DFT results

1. MgZn3Te4 [Pm]: DFT-PBEsol (remark: without LO-TO splitting) highest zone-center phonon frequency 269 cm-1
2. monoclinic BaFeAs₂O₈ [C2]: r²SCAN+U (remark: has imaginary modes; without LO-TO splitting) highest zone-center phonon frequency 872 cm-1
3. SrCaCdAsSb [Cmc21]: MACE-MPA-0 (machine-learned potential) (remark: without LO-TO splitting) highest zone-center phonon frequency 200 cm-1
4. trigonal Zn₂CdSe₂Te [P3m1]: DFT-PBEsol (remark: without LO-TO splitting) highest zone-center phonon frequency 214 cm-1
5. rhombohedral AuGdSTe [R3̄m]: r²SCAN+D3(BJ) (remark: without LO-TO splitting) highest zone-center phonon frequency 276 cm-1
6. Ga2Al4N5P [P3m1], +2.25% biaxial strain in the (11-20) plane: DFT-PBEsol (remark: without LO-TO splitting) highest zone-center phonon frequency 750 cm-1
7. tetragonal CuLi₂PS₄ [I4̄]: DFT-PBEsol (remark: without LO-TO splitting) highest zone-center phonon frequency 506 cm-1
8. InGa3NP2As [Pmm2], +3% biaxial strain in the (001) plane: DFT-PBEsol (remark: without LO-TO splitting) highest zone-center phonon frequency 537 cm-1
9. orthorhombic V₃C₄ [Immm], lattice fixed to that of V₃B₄: DFT (r2SCAN) (remark: without LO-TO splitting) highest zone-center phonon frequency 1132 cm-1
10. orthorhombic AlCo₃Mn₂ [Cmmm]: PET-OMat-S (machine-learned potential) (remark: without LO-TO splitting) highest zone-center phonon frequency 360 cm-1
11. triclinic C₈H₅BrN₂O₆ [P1̄]: rVV10 (remark: without LO-TO splitting) highest zone-center phonon frequency 3142 cm-1
12. Heusler GaCo₂Hf: HISS (remark: doubtful; without LO-TO splitting) highest zone-center phonon frequency 218 cm-1
13. CaIn2PbBr6 [R3], +3% uniaxial strain along [0001], other dimensions held: DFT (r2SCAN) (remark: without LO-TO splitting) highest zone-center phonon frequency 174 cm-1
14. orthorhombic Sr₄BaS₅ [Immm]: r²SCAN+rVV10 (remark: without LO-TO splitting) highest zone-center phonon frequency 263 cm-1
15. trigonal In₂Al₂YLa [P3̄m1]: DFT-PBEsol (remark: without LO-TO splitting) highest zone-center phonon frequency 283 cm-1
16. CaAuAs [P63mc]: DFT (r2SCAN) (remark: doubtful; without LO-TO splitting) highest zone-center phonon frequency 224 cm-1
17. tetragonal AlGaN₂ [P4/mmm]: DFT (r2SCAN) (remark: without LO-TO splitting) highest zone-center phonon frequency 675 cm-1
18. orthorhombic SnCu₂Te₃ [Imm2], (010) in-plane biaxial strain of +1%: DFT-PBEsol (remark: without LO-TO splitting) highest zone-center phonon frequency 180 cm-1
19. Cs2NaMnH6 [P-3m1]: MACE-MPA-0 (machine-learned potential) (remark: without LO-TO splitting) highest zone-center phonon frequency 1438 cm-1
20. monoclinic Hg₂Br₃I [Cm], at 0.5 gigapascals: rVV10 (remark: without LO-TO splitting) highest zone-center phonon frequency 204 cm-1
21. orthorhombic Nb₃KO₈ [Cmcm]: rev-vdW-DF2 (remark: without LO-TO splitting) highest zone-center phonon frequency 966 cm-1
22. CaBi2O6 [P-31m]: PET-OMat-S (machine-learned potential) (remark: without LO-TO splitting) highest zone-center phonon frequency 550 cm-1
23. YZrPd2Sb2 [P-3m1]: MACE-MPA-0 (machine-learned potential) (remark: without LO-TO splitting) highest zone-center phonon frequency 186 cm-1
24. RbBrF6 [R-3m], +3% biaxial strain in the (10-10) plane: WC (remark: without LO-TO splitting) highest zone-center phonon frequency 533 cm-1; vs experiment: unstrained RbBrF6 (R-3): highest zone-centre phonon = 564 cm⁻¹ (powder, Raman spectroscopy at room temperature)